First-principles data

Task: estimate the r2SCAN result for orthorhombic TlSmMo2O8 [Pbcn].
Answer: cell volume per atom 16.4 Å³/atom

Task: estimate the r2SCAN+U+rVV10 result for monoclinic NaCaMnCl5 [C2/c].
Answer: cell volume per atom 27.1 Å³/atom

Q: What does r2SCAN+D3(BJ) give for rhombohedral MoS2 (+1% uniaxial strain along [1-100])?
A: The cell volume per atom is 17.9 Å³/atom.
Experiment gives unstrained MoS2 (R3m) a volume of 17.68 Å³/atom (diffraction).

Q: What does r2SCAN give for orthorhombic Na2CrO4 [Cmcm]?
A: The cell volume per atom is 13.5 Å³/atom.
In the lab, it shows a volume of 13.84 Å³/atom (diffraction).